compound  symmetry  functional  emission energy E_em of Mn²⁺ [eV]
Zn2AlO2N  Cmc21  a hybrid's calculation of manganese's light (HSE06 ΔSCF on r²SCAN+U's structure, scaled to measurement)  2.207
SrLaMgTaO6  P21  a hybrid's calculation of manganese's light (HSE06 ΔSCF on r²SCAN+U's structure, scaled to measurement)  1.51